Simulation summary

crystal & symmetry & system & observed & functional & remark & result \\
\hline
In1 Te3 Y1 & No. 40 & - & - & DFT-HSE06 & - & calculated Eg^dir 1.58 eV; calculated fundamental gap including spin–orbit effects 1.19 eV; calculated lowest direct bandgap including spin-orbit interaction 1.28 eV \\
parkerite-type Pd₃Bi₂Se₂ & - & - & - & DFT-r2SCAN & - & DOS within ~0.4 eV of EF 0.306 states/eV per atom \\
Co2 Ga1 In4 Zr4 & No. 10 & - & - & DFT-r2SCAN & - & volume 20 Å^3/atom \\
Ba2 Nd1 O6 W1 & No. 12 & - & - & r2SCAN+U & - & E(VB) − E(VB−1) in the spin channel of the valence-band maximum 2.42 eV \\
BaCaSi4 & P6/mmm & 1 + 1 superlattice & - & vdW-DF & - & DOS within ~0.4 eV of EF 0.535 states/eV per atom \\
rock-salt titanium(IV) carbide & No. 225 & dilute Au solute & - & DFT-r2SCAN & it replaces C & heat of solution ΔH_sol at the solubility limit 3.98 eV; solute relaxation volume 17.6 Å³ per solute atom; maximum binding energy between the solute and a neighbouring vacancy -0.02 eV \\
Ca3Fe4Ge4 & I-43m & - & - & DFT-r2SCAN & - & Ge-site Vzz -11.1 ×10²¹ V/m²; asymmetry parameter of the electric field gradient at Ge 0.00; unsigned quadrupole coupling constant (QCC) of Ge 52.4 MHz; Ge NQR frequency ν_NQR (highest line) 8.73 MHz \\
K1 Sb1 Zn1(112̄0) surface & No. 187 & 11.2 Å thick layer & - & DFT-PBEsol & - & calculated minimum direct band gap 0.664 eV \\
B3GaN4 & P3m1 & - & - & DFT (LDA) & - & volume 7 Å^3/atom \\
ordered Hg₀.₅Zn₀.₅Se & No. 122 & Hg-on-Zn antisite defect (HgZn), under the most favorable growth conditions for the defect & - & r2SCAN+rVV10 with HSE06 band edges & - & formation energy ΔEf with the Fermi level at the center of the bandgap 0.17 eV \\
Aurivillius-phase calcium bismuth tantalate & No. 36 & - & - & DFT-r2SCAN & - & electronic dielectric permittivity εel (r2SCAN meta-GGA) 5.19 \\
orthorhombic ruthenium diboride(1 1 0) surface & - & top layer B, then Ru & - & DFT-r2SCAN & - & shift of the outer B atoms toward the vacuum, relative to the slab midplane -0.14 angstrom \\
In2 Ir1 Sn1 & No. 63 & - & - & DFT-r2SCAN & - & volume 21 Å^3/atom \\
Al1 Ba1 Pd1 Zn2 & No. 44 & under 2 GPa pressure & - & DFT-PBEsol & - & DOS within ~0.2 eV of EF 0.514 states/eV per atom \\
divanadium pentoxide & No. 63 & - & V2O5 (layered bulk V2O5, Pmmn): optical gap 2.35 eV (optical measurement from earlier literature) & GW (G0W0 from r2SCAN) & - & calculated band-gap energy 3.9 eV \\
orthorhombic Ba₂ZnAs₂(010)/zircon-type YVO₄(100) & - & - & - & r2SCAN+rVV10 & - & W_sep 0.66 J/m²; shortest interfacial contact distance 2.78 angstrom; interface dipole potential -1.84 eV \\